{"compound": "Pt2Se", "space_group": "P-1", "method": "r2SCAN+rVV10", "volume per atom [Å3/atom]": 17.6}
{"compound": "ScZr2Ni2", "space_group": "R-3", "method": "DFT (r2SCAN)", "volume per atom [Å3/atom]": 18.0}
{"compound": "SrNbNO2", "space_group": "Ima2", "method": "vdW-DF", "volume per atom [Å3/atom]": 14.2}
{"compound": "Sn3Pb3Si2", "space_group": "P3m1", "system": "-0.5% biaxial strain in the (0001) plane", "method": "hybrid DFT (HSE06)", "volume per atom [Å3/atom]": 32.8}
{"compound": "In5Te6", "space_group": "C2/m", "method": "r2SCAN+rVV10", "volume per atom [Å3/atom]": 30.4}
{"compound": "In3Se2S2", "space_group": "C2/m", "method": "r2SCAN+rVV10", "volume per atom [Å3/atom]": 23.5}
{"compound": "Na6ZnSn2", "space_group": "C2/m", "method": "DFT (r2SCAN)", "volume per atom [Å3/atom]": 28.0, "measured": "volume = 28.26 Å³/atom (293 K, diffraction)"}
{"compound": "Fe3Co2Ni7", "space_group": "C2", "system": "-2% biaxial strain in the (001) plane", "method": "PET-OMat-S (machine-learned potential)", "volume per atom [Å3/atom]": 10.6}